C44, by material and method

### 2H-MoS2 (P63/mmc)
| source | value | notes |
|---|---|---|
| r²SCAN+rVV10 | 9.7 GPa | calculated |
| measured | 18.1 GPa | extrapolated to the bulk, at room temperature, by Raman spectroscopy of interlayer modes, on thin flakes of 2 to 13 layers |
| measured | 18.6 GPa | - |
| measured | 15 GPa | 2H, neutron and x-ray scattering |
| measured | 18.08 GPa | Raman interlayer shear modes |

### CsCl-type CsI (Pm-3m)
| source | value | notes |
|---|---|---|
| GGA-PBE | 4.1 GPa | calculated |
| DFT-LDA | 10.48 GPa | calculated |
| HSE | 4.4 GPa | calculated |
| GGA-PBEsol | 7.2 GPa | calculated |
| PBE0 | 4.6 GPa | calculated |
| measured | 6.283 GPa | 300 K |
| measured | 6.2 GPa | single crystal, 298 K, adiabatic |
| measured | 6.29 GPa | CsCl type, single crystal, 298 K |
| measured | 6.44 GPa | CsCl type, single crystal, 286 K |

### In (I4/mmm)
| source | value | notes |
|---|---|---|
| r²SCAN | 6.45 GPa | calculated |
| DFT-LDA | 10.77 GPa | calculated |
| PET-OMat-S (machine-learned potential) | 22.05 GPa | calculated |
| GGA-PBEsol | 12.32 GPa | calculated |
| GGA-PBE | 9.42 GPa | calculated |
| measured | 6.55 GPa | single crystal, 293 K |
| measured | 6.46 GPa | single crystal |

### B20 CoSi
| source | value | notes |
|---|---|---|
| GGA-PBE | 120.6 GPa | calculated |
| PBE0 | 124 GPa | calculated |
| HSE | 122 GPa | calculated |
| r²SCAN | 135.1 GPa | calculated |
| GGA-PBEsol | 130.8 GPa | calculated |
| measured | 115.9 GPa | single crystal, 300 K |
| measured | 118.5 GPa | single crystal, 6.5 K, sound velocities |

### YNi2B2C (I4/mmm)
| source | value | notes |
|---|---|---|
| DFT-LDA | 67.7 GPa | calculated |
| GGA-PBE | 61.4 GPa | calculated |
| PBE0 | 70.3 GPa | calculated |
| HSE | 68.1 GPa | calculated |
| GGA-PBEsol | 63.71 GPa | calculated |
| measured | 67 GPa | single crystal, 300 K, ultrasonic time of flight |
| measured | 64.3 GPa | 77 K, ultrasonic phase method |
| measured | 64.4 GPa | single crystal, 300 K, resonant ultrasound spectroscopy |

### Ca3Rh4Sn13 (Pm-3n)
| source | value | notes |
|---|---|---|
| r²SCAN | 22.3 GPa | calculated |
| measured | 18.6 GPa | ternary stannide, 200 K |

### cubic SrTiO3 (Pm-3m)
| source | value | notes |
|---|---|---|
| B3LYP | 122 GPa | calculated |
| BLYP | 107 GPa | calculated |
| DFT-LDA | 118.4 GPa | calculated |
| SCAN | 124 GPa | calculated |
| PBE0 | 127 GPa | calculated |
| measured | 127 GPa | cubic |
| measured | 121.5 GPa | cubic, single crystal, 298 K |
| measured | 124 GPa | cubic perovskite, 298 K |
| measured | 120.8 GPa | cubic perovskite, single crystal, 295 K, resonant ultrasound spectroscopy |

### antifluorite Li2O
| source | value | notes |
|---|---|---|
| r²SCAN | 63.7 GPa | calculated |
| GGA-PBEsol | 59.54 GPa | calculated |
| PBE0 | 62.5 GPa | calculated |
| DFT-LDA | 67.44 GPa | calculated |
| HSE | 62.7 GPa | calculated |
| measured | 59 GPa | 300 K, inelastic neutron scattering |

### alpha-NbO2 (I41/a)
| source | value | notes |
|---|---|---|
| r²SCANh | 95 GPa | calculated |
| GGA-PBEsol | 84.5 GPa | calculated |
| PBE0 | 95.7 GPa | calculated |
| GGA-PBE | 84 GPa | calculated |
| B3LYP | 96.5 GPa | calculated |
| measured | 94 GPa | single crystal, 293 K |

### Ba(NO2)2·H2O (P65)
| source | value | notes |
|---|---|---|
| r²SCAN | 12.9 GPa | calculated |
| measured | 11.2 GPa | single crystal |

### ε-FeSi
| source | value | notes |
|---|---|---|
| DFT-LDA | 171 GPa | calculated |
| r²SCAN | 140 GPa | calculated |
| GGA-PBE | 152 GPa | calculated |
| PBE0 | 137 GPa | calculated |
| GGA-PBEsol | 161.5 GPa | calculated |
| measured | 125.2 GPa | single crystal, 300 K |
| measured | 139.2 GPa | single crystal, 6.5 K, ultrasonic pulse-echo |

### antifluorite Na2S
| source | value | notes |
|---|---|---|
| PBE0 | 18.6 GPa | calculated |
| DFT-LDA | 19.9 GPa | calculated |
| HSE | 18.6 GPa | calculated |
| r²SCAN | 19.3 GPa | calculated |
| GGA-PBEsol | 17.66 GPa | calculated |
| measured | 21.3 GPa | antifluorite |

### fluorite CdF2
| source | value | notes |
|---|---|---|
| PBE0 | 20.2 GPa | calculated |
| PBE+D3 | 18.6 GPa | calculated |
| GGA-PBEsol | 21.69 GPa | calculated |
| GGA-PBE | 16.9 GPa | calculated |
| vdW-DF2 | 17 GPa | calculated |
| measured | 21.75 GPa | fluorite, single crystal, 300 K, ultrasonic |

### NdB6 (Pm-3m)
| source | value | notes |
|---|---|---|
| GGA-PBEsol | 66.9 GPa | calculated |
| DFT-LDA | 72.4 GPa | calculated |
| GGA-PBE | 66.5 GPa | calculated |
| PBE0 | 65.3 GPa | calculated |
| HSE | 70.2 GPa | calculated |
| measured | 59 GPa | single crystal, 200 K, ultrasonic |

### hcp Zn (P63/mmc)
| source | value | notes |
|---|---|---|
| r²SCAN | 37.5 GPa | calculated |
| GGA-PBEsol | 44.5 GPa | calculated |
| OFR2 | 36.2 GPa | calculated |
| HSE | 39.2 GPa | calculated |
| GGA-PBE | 33.6 GPa | calculated |
| measured | 40.01 GPa | hexagonal close-packed, single crystal, shear modulus in slip system, equal to 1/s44 |

### tetragonal AgGaS2
| source | value | notes |
|---|---|---|
| DFT-LDA | 28.29 GPa | calculated |
| r²SCAN | 23.8 GPa | calculated |
| HSE | 28.9 GPa | calculated |
| GGA-PBE | 26.8 GPa | calculated |
| PBE0 | 28.8 GPa | calculated |
| measured | 24.1 GPa | chalcopyrite, Brillouin scattering |
| measured | 24.9 GPa | average of published measurements |